Computed values

formula & symmetry & case & method & remark & result & experimental value \\
\hline
Au & - & -2% equibiaxial strain in (001) & DFT (PBE) & - & DOS within ~0.2 eV of E$_F$ 0.283 states/eV per atom; ⟨v$_F$⟩ 13.71 10⁵ m/s; ħω_p (directional average) 8.912 eV; bare in-plane plasma frequency ω$_p$,ab 8.906 eV; c-axis unscreened plasma energy 8.923 eV; direction-averaged resistivity scaling figure of merit (ρ$_{0λ}$) 8.629 10⁻¹⁶ Ω m² & unstrained Au (Fm-3m): plasma energy = 9 eV (approximate, Drude plasma energy), plasma energy = 9.06 eV (Drude fit to measured dielectric function), plasma energy = 9 eV \\
cubic ScMg & #221 & cell parameters taken from MgLa & DFT (r2SCAN) & - & DOS within ~0.2 eV of E$_F$ 1.247 states/eV per atom; ⟨v$_F$⟩ 3.667 10⁵ m/s; ħω_p (directional average) 3.929 eV; direction-averaged resistivity scaling figure of merit (ρ$_{0λ}$) 13.36 10⁻¹⁶ Ω m² & - \\
rhombohedral WVCS & #160 & - & DFT (LDA) & - & DOS within ~0.2 eV of E$_F$ 0.721 states/eV per atom; ⟨v$_F$⟩ 3.505 10⁵ m/s & - \\
breithauptite (NiSb) & P63/mmc & at 15 GPa & DFT (PBEsol) & - & DOS within ~0.2 eV of E$_F$ 0.414 states/eV per atom; ħω_p (directional average) 6.730 eV; bare in-plane plasma frequency ω$_p$,ab 6.941 eV; c-axis unscreened plasma energy 6.286 eV; direction-averaged resistivity scaling figure of merit (ρ$_{0λ}$) 9.706 10⁻¹⁶ Ω m²; resistivity–mean free path product in the basal plane 9.407 10⁻¹⁶ Ω m² & - \\
Cu3Au-type Pt$_3$Sc & - & +3% [001] uniaxial strain & DFT (PBEsol) & - & DOS within ~0.2 eV of E$_F$ 0.680 states/eV per atom; ⟨v$_F$⟩ 3.858 10⁵ m/s; ħω_p (directional average) 4.801 eV; bare in-plane plasma frequency ω$_p$,ab 4.849 eV; c-axis unscreened plasma energy 4.701 eV; direction-averaged resistivity scaling figure of merit (ρ$_{0λ}$) 10.19 10⁻¹⁶ Ω m² & - \\
fluorite-type NbH$_2$ & - & - & DFT (r2SCAN) & - & DOS within ~0.2 eV of E$_F$ 0.318 states/eV per atom; ⟨v$_F$⟩ 5.664 10⁵ m/s; ħω_p (directional average) 6.065 eV; direction-averaged resistivity scaling figure of merit (ρ$_{0λ}$) 8.147 10⁻¹⁶ Ω m² & - \\
trigonal Si$_3$CGe$_2$ & #156 & (11$\bar{2}$0) surface, 7.2 Å thick layer & DFT (LDA) & - & DOS within ~0.2 eV of E$_F$ 0.220 states/eV per atom & - \\
D022 Al$_3$Nb & - & at 5 GPa & DFT (PBEsol) & - & DOS within ~0.2 eV of E$_F$ 0.126 states/eV per atom; ħω_p (directional average) 1.689 eV; bare in-plane plasma frequency ω$_p$,ab 1.661 eV; c-axis unscreened plasma energy 1.742 eV; direction-averaged resistivity scaling figure of merit (ρ$_{0λ}$) 81.61 10⁻¹⁶ Ω m²; resistivity–mean free path product in the basal plane 82.97 10⁻¹⁶ Ω m² & - \\
Ca2Pd2Mg & Immm & - & DFT (PBEsol) & - & DOS within ~0.2 eV of E$_F$ 0.417 states/eV per atom; Voigt–Reuss–Hill shear modulus 26.50 GPa; VRH Young's modulus 69.35 GPa; ν (Hill average) 0.308; longitudinal sound speed in the polycrystalline material 4.478 km s⁻¹; polycrystalline transverse sound velocity 2.357 km s⁻¹ & - \\
hexagonal AlTi$_2$N & #194 & -1.2% equibiaxial strain in (0001) & DFT (PBE) & - & DOS within ~0.2 eV of E$_F$ 0.452 states/eV per atom & - \\
Ag2Au & R-3m & - & DFT (PBEsol) & - & DOS within ~0.2 eV of E$_F$ 0.270 states/eV per atom; ⟨v$_F$⟩ 12.79 10⁵ m/s; ħω_p (directional average) 8.479 eV; bare in-plane plasma frequency ω$_p$,ab 8.800 eV; c-axis unscreened plasma energy 7.796 eV; direction-averaged resistivity scaling figure of merit (ρ$_{0λ}$) 9.023 10⁻¹⁶ Ω m² & - \\
FeB & - & (010)-oriented slab, thickness t ≈ 7 Å & WC & - & DOS within ~0.2 eV of E$_F$ 0.965 states/eV per atom; spin polarization near the Fermi level -38.31 %; largest single-site spin moment (m$_{max}$) 1.813 Bohr magnetons & - \\
B2 CuPd & #221 & - & DFT (r2SCAN) & doubtful & DOS within ~0.2 eV of E$_F$ 0.576 states/eV per atom & - \\
orthorhombic MoTaN$_2$ & #44 & - & DFT (PBE) & - & DOS within ~0.2 eV of E$_F$ 0.341 states/eV per atom; ⟨v$_F$⟩ 5.032 10⁵ m/s & - \\
tetragonal TiH$_2$ & - & at 9 GPa & DFT (LDA) & - & DOS within ~0.2 eV of E$_F$ 0.289 states/eV per atom & - \\
tetragonal Al$_2$CuNi & #123 & - & DFT (PBEsol) & - & DOS within ~0.2 eV of E$_F$ 0.226 states/eV per atom; ⟨v$_F$⟩ 8.752 10⁵ m/s; Voigt–Reuss–Hill shear modulus 70.06 GPa; VRH Young's modulus 182.3 GPa; elastic stiffness coefficient c$_{11}$ 200.2 GPa; elastic stiffness coefficient c$_{12}$ 130.0 GPa & - \\
HfZrCSi & P4/mmm & - & DFT (PBEsol) & - & DOS within ~0.2 eV of E$_F$ 0.184 states/eV per atom; ⟨v$_F$⟩ 4.301 10⁵ m/s; Voigt–Reuss–Hill shear modulus 95.30 GPa; VRH Young's modulus 238.8 GPa; elastic stiffness coefficient c$_{11}$ 287.9 GPa; elastic stiffness coefficient c$_{12}$ 140.1 GPa & - \\
trigonal Zr$_2$TiN$_3$ & #164 & - & WC & - & DOS within ~0.2 eV of E$_F$ 0.334 states/eV per atom & - \\
rock-salt YAs & - & -4.5% (001) biaxial strain, out-of-plane dimension fixed & DFT (r2SCAN) & - & DOS within ~0.2 eV of E$_F$ 0.091 states/eV per atom; ħω_p (directional average) 2.325 eV; c-axis unscreened plasma energy 2.196 eV; direction-averaged resistivity scaling figure of merit (ρ$_{0λ}$) 68.30 10⁻¹⁶ Ω m²; resistivity–mean free path product in the basal plane 65.22 10⁻¹⁶ Ω m²; (ρλ)_c 75.45 10⁻¹⁶ Ω m² & - \\
CaF2-type NiSi$_2$ & - & -0.75% [001] uniaxial strain & DFT (r2SCAN) & - & DOS within ~0.2 eV of E$_F$ 0.271 states/eV per atom; ⟨v$_F$⟩ 6.626 10⁵ m/s; ħω_p (directional average) 5.309 eV; bare in-plane plasma frequency ω$_p$,ab 5.380 eV; c-axis unscreened plasma energy 5.165 eV; direction-averaged resistivity scaling figure of merit (ρ$_{0λ}$) 13.99 10⁻¹⁶ Ω m² & unstrained NiSi2 (Fm-3m): plasma energy = 4.6 eV (Drude fit to optical constants) \\
C15 V$_2$Zr & #227 & cell parameters taken from ZrMo$_2$ & DFT (PBEsol) & - & DOS within ~0.2 eV of E$_F$ 2.475 states/eV per atom; ħω_p (directional average) 3.592 eV; direction-averaged resistivity scaling figure of merit (ρ$_{0λ}$) 7.802 10⁻¹⁶ Ω m² & - \\
LaIn2 & P63/mmc & - & DFT (PBEsol) & - & DOS within ~0.2 eV of E$_F$ 0.673 states/eV per atom; ħω_p (directional average) 3.451 eV; bare in-plane plasma frequency ω$_p$,ab 3.259 eV; c-axis unscreened plasma energy 3.806 eV; direction-averaged resistivity scaling figure of merit (ρ$_{0λ}$) 17.59 10⁻¹⁶ Ω m²; resistivity–mean free path product in the basal plane 22.56 10⁻¹⁶ Ω m² & - \\
hcp Cd & - & -1.5% equibiaxial strain in (10$\bar{1}$0) & DFT (PBE) & doubtful & DOS within ~0.2 eV of E$_F$ 0.268 states/eV per atom; strain energy 3.212 meV/atom & - \\
tetragonal MgPd & #123 & - & DFT (PBEsol) & - & DOS within ~0.2 eV of E$_F$ 0.278 states/eV per atom; ⟨v$_F$⟩ 9.455 10⁵ m/s; Voigt–Reuss–Hill shear modulus 41.83 GPa; VRH Young's modulus 111.1 GPa; elastic stiffness coefficient c$_{11}$ 159.8 GPa; elastic stiffness coefficient c$_{12}$ 66.67 GPa & - \\
trigonal WVCN & #156 & - & DFT (LDA) & - & DOS within ~0.2 eV of E$_F$ 0.211 states/eV per atom; ⟨v$_F$⟩ 2.866 10⁵ m/s & - \\
tetragonal RuMoCu$_2$ & #123 & cell parameters taken from Ti$_2$MoRu & DFT (PBEsol) & - & DOS within ~0.2 eV of E$_F$ 1.014 states/eV per atom; ⟨v$_F$⟩ 3.417 10⁵ m/s; ħω_p (directional average) 5.409 eV; bare in-plane plasma frequency ω$_p$,ab 5.749 eV; c-axis unscreened plasma energy 4.657 eV; direction-averaged resistivity scaling figure of merit (ρ$_{0λ}$) 7.189 10⁻¹⁶ Ω m² & - \\
Ga2NP & P3m1 & - & revTPSS & - & DOS within ~0.2 eV of E$_F$ 0.082 states/eV per atom & - \\
rhombohedral Ni$_2$H & #166 & - & DFT (PBE) & - & DOS within ~0.2 eV of E$_F$ 1.169 states/eV per atom; ⟨v$_F$⟩ 2.129 10⁵ m/s; spin polarization near the Fermi level -57.29 %; largest single-site spin moment (m$_{max}$) 0.229 Bohr magnetons & - \\
tetragonal Ag$_2$Sc & #139 & cell parameters taken from ScCu$_2$ & LDA (VWN) & - & DOS within ~0.2 eV of E$_F$ 0.326 states/eV per atom; ⟨v$_F$⟩ 5.609 10⁵ m/s & - \\
cubic Zn$_3$V & #221 & - & DFT (r2SCAN) & - & DOS within ~0.2 eV of E$_F$ 0.459 states/eV per atom; ⟨v$_F$⟩ 3.887 10⁵ m/s & - \\
antiperovskite CdNi$_3$N & - & +3% equibiaxial strain in (001) & DFT (PBE) & - & DOS within ~0.2 eV of E$_F$ 0.671 states/eV per atom; strain energy 17.66 meV/atom; mean biaxial stress (tension positive) 7.657 GPa & - \\
tetragonal Ag$_2$YB$_2$C & #139 & cell parameters taken from YNi$_2$B$_2$C & DFT (PBEsol) & - & DOS within ~0.2 eV of E$_F$ 0.238 states/eV per atom; ħω_p (directional average) 5.819 eV; bare in-plane plasma frequency ω$_p$,ab 6.018 eV; c-axis unscreened plasma energy 5.397 eV; direction-averaged resistivity scaling figure of merit (ρ$_{0λ}$) 11.61 10⁻¹⁶ Ω m²; resistivity–mean free path product in the basal plane 10.46 10⁻¹⁶ Ω m² & - \\